HSE06 run on MoYNa₂F₈ [P2/m] finished: calculated E_gap = 4.1 eV
vdW-DF2 run on VLi₃S₂Se₂ [Cmm2] finished: mean atomic volume = 28 Å^3/atom
r2SCAN+U run on Sr₂FeP₃O₁₂ [C2/c] finished: largest spin magnetic moment in an atom-centered sphere = 4.04 Bohr magnetons, total energy of the lowest non-AM ordering minus that of the lowest AM ordering = -2.8 meV per magnetic atom
r2SCAN+rVV10 run on BiMoO3 [P21/c] finished: mass density = 8.22 g/cm3, formation energy ΔE_cp relative to the most competing phases = 197 meV per atom, E_coh = 5.00 eV/atom, electronic DOS g(E_F) = 0.18 per eV per atom
HSE06 + spin-orbit coupling run on WSb₂O₆ [P1̄], free holes finished: absolute Seebeck coefficient S(T = 300 K) at doping level N = 1e+18 cm⁻³ = 602 μV/K, absolute Seebeck coefficient S(T = 300 K) at doping level N = 1e+19 cm⁻³ = 405 μV/K, absolute Seebeck coefficient S(T = 300 K) at doping level N = 1e+20 cm⁻³ = 213 μV/K, absolute Seebeck coefficient S(T = 300 K) at doping level N = 1e+21 cm⁻³ = 67 μV/K
r²SCAN run on Rh4PdPt2 [R-3m] finished: magnitude of m_s(Pd) with SOC = 0.25 Bohr magnetons, net spin moment with SOC = 0.87 μB per formula unit
r2SCAN+rVV10 run on rhombohedral Ti₅Al₂C₃(0001) deposited on orthorhombic silicon diselenide (010) finished: shortest interfacial contact distance = 2.45 angstrom, interface dipole potential = -0.323 eV
r²SCAN run on KLiMoO₄ (potassium lithium molybdate) [Cc] finished: E_hull = 0.0 meV per atom, E_coh = 5.08 eV/atom, mass density = 2.89 g/cm3
r²SCAN run on Ag6AlF8 [P-3m1] finished: Drude plasma energy ħΩ_p = 2.36 eV, Fermi velocity v_F (rms) = 5.95 ×10⁵ m/s, interconnect figure of merit ρλ = 52.5 ×10⁻¹⁶ Ω m², ω_p,min = 1.54 eV, maximum plasma frequency = 2.68 eV, ρλ product along the best axis = 40.7 ×10⁻¹⁶ Ω m²
r2SCAN+DMFT at 600 K with U = 6.3 eV, J = 0.76 eV and a fixed double counting run on AlCrV [I4mm], u: 6.3, j: 0.76, double counting: fixed, bands: r2scan, kelvin: 600 finished: spectral weight on magnetic ions normalised to the total at the poorer edge of the DMFT energy gap, assigned 0 if there is no gap or a broad band sets it = 0.00 %
r²SCAN run on CuPtLa₂Ge₂ [P6̄m2] finished: density of states at the Fermi level with spin-orbit coupling = 0.49 per eV per atom
r²SCAN run on Ti₃La₂Cs₂O₁₀ [Fmm2] finished: electron effective mass m* = 0.79 mₑ
r2SCAN+rVV10 run on SnCdAsP [R3m] finished: lightness in the CIE L*a*b* color space = 64, color coordinate a* = 3, b* coordinate in CIELAB colour space = -2, C* value in CIELAB color space = 3
r²SCAN run on Ca₃La₃B₅O₁₅ [P6₃mc], single Ca ↔ La site swap, charge: 0 finished: total energy change on exchanging the positions of two nearby atoms = 0.99 eV
r2SCAN+rVV10 with HSE06 band edges run on Mg4Se3S [Pmn21], F on Se's site, site 4b at 0.25 0.33 0.12 finished: (+/0) charge transition level above the VBM = 2.99 eV, (+/0) charge transition level below the CBM = 0.87 eV, (0/-) charge transition level above the VBM = 3.37 eV, (0/-) charge transition level below the CBM = 0.49 eV
HSE06 run on Pd₂CoNa₂O₆ [C2/m] finished: calculated E_gap = 2.2 eV
r2SCAN+U and HSE06 run on NbMnLaSrO₆ [Pc] finished: ε_s = 31
r²SCAN run on alpha-strontium metatantalate finished: calculated E_gap = 3.8 eV [measured: band gap 4.4 eV (powder, diffuse-reflection absorption spectroscopy)]
HSE06 run on Ni2AgAl [Fmmm] finished: calculated E_gap = 0.0 eV
PBEsol run on Zr₂Hf₂CN₃ [P3m1], +3% equibiaxial strain in (0001) finished: mean atomic volume = 12 Å^3/atom
r²SCAN run on PuNa₂O₂Cl₄ [C2/m] finished: m*_DOS (electrons) = 14 mₑ, effective density of states at the conduction band edge at 300 K = 1.3e+21 cm⁻³, energy of the next same-spin conduction band above the lowest conduction band = 0.07 eV, E_CBM(opposite spin) − E_CBM = 0.30 eV, m_h* = 2.8 mₑ, hole density-of-states effective mass = 2.3 mₑ
r²SCAN run on Fe (elemental iron) [P6₃/mmc] finished: Drude plasma energy ħΩ_p = 6.75 eV, Fermi velocity v_F (rms) = 5.49 ×10⁵ m/s, interconnect figure of merit ρλ = 8.14 ×10⁻¹⁶ Ω m², ω_p,min = 6.61 eV, maximum plasma frequency = 6.82 eV, ρλ product along the best axis = 7.51 ×10⁻¹⁶ Ω m² [measured: Fe (Im-3m): plasma energy 4.1 eV]
r2SCAN+rVV10 run on TlCeCdTe3 [Cmcm] finished: total magnetic moment per atom = 0.0 μ_B/atom
LAK run on Ga₃RuBa [I4mm] finished: density of states within about 0.2 eV of the Fermi energy = 0.351 states/eV per atom